Formula & Space group & Case & Theory & Result & experiment \\
\hline
DyPt₂Si & Pnma & - & DFT (r2SCAN) & C$_{44}$ 50.5 GPa; C$_{55}$ 77.8 GPa; C$_{66}$ 33.0 GPa & - \\
holmium cobalt silicide (Ho$_{5}$Co$_{4}$Si$_{14}$) & P2$_{1}$/c, No. 14 & - & DFT (r2SCAN) & total moment (4f moments not included) 1.38 μB per formula unit; magnetic polarization J with 4f moments omitted 0.044 T; Fermi-level spin polarization in percent (4f moments excluded) 19 & - \\
Ho-Zn compound Ho$_{6}$Zn$_{23}$ & Fm-3m, No. 225 & - & DFT (r2SCAN) & minimum Zn–Zn interatomic distance 2.55 angstrom; Ho–Zn nearest-neighbor distance 3.04 angstrom & - \\
BaMgSnAs2 & Cmc21 & - & r²SCAN+rVV10 & average Bader charge of Ba 1.36 e; average Bader charge of Mg 1.60 e; average Bader charge of Sn 0.35 e; average Bader charge of As -1.65 e & - \\
ditungsten nitride & P6$_{3}$/mmc, No. 194 & - & DFT (r2SCAN) & average Bader charge of W 0.75 e; average Bader charge of N -1.50 e & - \\
SrAl$_{2}$Sb$_{2}$O$_{7}$ & R32, No. 155 & substitutional Te impurity at the Sb site & hybrid DFT (HSE06) & (-2/-3) triple acceptor level above the valence band 4.22 eV; (-2/-3) triple acceptor level below the conduction band 0.16 eV & - \\
vacancy-ordered double perovskite cesium tellurium bromide & - & - & vdW-DF3-opt2 & a-axis length 10.833 angstrom & a = 10.873 Å (diffraction) \\
BaRhSbO6 & P-31c & - & DFT-PBEsol & average volume per atom 15.3 Å3/atom & - \\